In experiments on SrZnO2 (Pnma), the band gap is 3.95 eV (nanostructure, optical absorption edge). Within HSE, SrZnO2 in P4/mmm is found to have a computed electronic band gap of 0.59 eV. A sheet of Sn3GeO4 in P21 (1 layer) was studied in PBE0@PBE, where its computed electronic band gap equals 3.79 eV.